rhombohedral As<sub>6</sub>Ni<sub>4</sub>Sb<sub>3</sub>Sn<sub>3</sub> (R3) (spin-unpolarized) was studied in r2SCAN, where its formation enthalpy equals -0.2 eV atom⁻¹.
Within r2SCAN, L10 PtZn (P4/mmm) is found to have an electrical resistivity at 300 K of 3 μΩ-cm.
monoclinic BrCaS<sub>2</sub>Sb (C2/m) was studied in rev-vdW-DF2, where its magnetic moment equals 0.0 μB per atom.
The point defect Te<sub>S</sub> in orthorhombic ORbSY (Pmm2) (1/8 substitution) was studied in HSE06@PBE, where its calculated largest E<sub>g</sub> near the Fermi energy equals 1.975 eV and its calculated E<sub>gap</sub> (HOMO-LUMO) equals 1.975 eV.
Within r2SCAN, the (102) surface of Pd4P (P-421c) is found to have a surface energy per unit area of 1.4 J m⁻².
tetragonal GeO<sub>6</sub>Sr<sub>2</sub>Tc (P4/mmm) was studied in r2SCAN, where its average volume per atom equals 12 Å3/atom.
Within r²SCAN+rVV10, orthorhombic BaCl<sub>5</sub>Tl<sub>3</sub> (P2<sub>1</sub>2<sub>1</sub>2<sub>1</sub>) is found to have a theoretical density of 5.74 g/cm3, an energy above the lowest-energy combination of other phases of 14 meV/atom and a cohesive energy of the solid of 3.57 eV atom⁻¹.
ScGaN2 (P3m1) (+1.5% biaxial strain in the (0001) plane) was studied in HSE06, where its calculated E<sub>g</sub> (direct) equals 3.137 eV.
tetragonal EuK<sub>2</sub>O<sub>7</sub>Ta<sub>2</sub> (I4/mmm) was studied in r2SCAN, where its maximum local moment m<sub>max</sub> equals 6.71 μB, its J<sub>s</sub> equals 0.00 T, its abs(P(E<sub>F</sub>)) equals 0.0 % and its magnetic energy difference ΔE = E<sub>other</sub> − E<sub>FM</sub> (lowest-energy other order) equals -4 meV per magnetic atom.
Within HSE06@PBE, trigonal CdHgS<sub>2</sub> (P3m1) is found to have a calculated band gap of 1.1 eV.
Within CHGNet 0.3.0 (machine-learned potential), an orthorhombic HfO<sub>4</sub>W(100) slab (Cmmm) (13.5 Å thick layer) is found to have a surface energy per unit area of 0.7 J m⁻².
antifluorite Li<sub>2</sub>Se (Fm-3m) was studied in PET-OMat-S (machine-learned potential), where its average volume per atom equals 18 Å3/atom. As measured, it has a volume of 18.05 Å³/atom (diffraction).
an orthorhombic Al<sub>5</sub>As<sub>3</sub>PSb(010) slab (Imm2) (8.2 Å thick layer) was studied in PBE, where its mean distance to the closest neighbouring atom equals 2.454 Å, its slab thickness between the outermost nuclei equals 6.893 Å and its separation of the closest pair of atoms equals 2.354 Å.
Within r²SCAN+rVV10, AgCuO2 (P21/c) (no spin) is found to have a theoretical density of 7.45 g/cm3, a cohesive energy of the solid of 3.77 eV atom⁻¹ and a DOS at E<sub>F</sub> of 0.064 per eV per atom.
tetragonal BiOBr (P4/nmm) was studied in HSE06+D3, where its static k value equals 42.
Within PBEsol, tetragonal AlRuTa<sub>2</sub> (I4/mmm) is found to have an average DOS within approximately ±0.2 eV of the Fermi level of 0.952 states/eV per atom, a ⟨v<sub>F</sub>⟩ of 4.082 10⁵ m/s, a Drude ħω_p (rms average over x, y and z) of 5.593 eV, a ħω_p,ab of 5.732 eV, a c-axis unscreened plasma energy of 5.304 eV and a direction-averaged ρλ of 7.452 10⁻¹⁶ Ω m².
rock salt PbSe (-1.6% isotropic strain within the (001) plane) was studied in LDA (remark: without LO-TO splitting), where its highest phonon wavenumber at q = 0 (without LO–TO splitting) equals 65 cm⁻¹. Experiment gives unstrained PbSe (NaCl type, Fm-3m) a zone-centre TO phonon of 44 cm⁻¹ (77 K).
Within PBEsol, trigonal BaH<sub>8</sub>Mg<sub>2</sub>Ni (P-3m1) is found to have an average volume per atom of 10 Å3/atom.
Within rev-vdW-DF2, tetragonal C<sub>2</sub>Mg (P4<sub>2</sub>/mnm) is found to have a formation enthalpy of 0.3 eV atom⁻¹. As measured, C2Mg (P42/mnm) has a formation enthalpy of 21 kcal/mol (298 K).
Within HSE06@PBE, cubic Cl<sub>3</sub>CsTl (Fm-3m) (uniaxial ε_[111] = +2%, ε<sub>⊥</sub> = 0) is found to have a calculated band gap of 1.7 eV. In the lab, unstrained Cl3CsTl (perovskite) shows an optical gap of 2.5 eV (approximate value).
SnSi3C4 (P-43m) was studied in PET-MAD-S 1.6 (machine-learned potential), where its lowest optical-branch frequency at the BZ center (negative for an imaginary mode) equals 231.7 cm⁻¹.
Within PBE, La2NiZn3 (Cm) is found to have a magnetic moment of 0.0 μB per atom.
tetragonal As<sub>2</sub>BGa (P-4m2) was studied in PBEsol, where its average volume per atom equals 18 Å3/atom.
Within r²SCAN+U, orthorhombic CoKO<sub>6</sub>TlW (Imm2) is found to have a maximum local moment m<sub>max</sub> of 2.85 μB, a J<sub>s</sub> of 0.00 T, an abs(P(E<sub>F</sub>)) of 0.0 % and a magnetic energy difference ΔE = E<sub>other</sub> − E<sub>FM</sub> (lowest-energy other order) of -19.7 meV per magnetic atom.